Calculated properties

Task: estimate the WC result for AlB2-type titanium diboride (#191) (-3% biaxial strain in the (0001) plane).
Answer: atomic volume 8.1 Å³ per atom
Measurements on unstrained TiB2 (P6/mmm) find a volume of 8.59 Å³/atom (diffraction).

Task: estimate the PET-OMAD-S (machine-learned potential) result for ordered Ba0.5Sr0.5F2 (#123).
Answer: atomic volume 17.6 Å³ per atom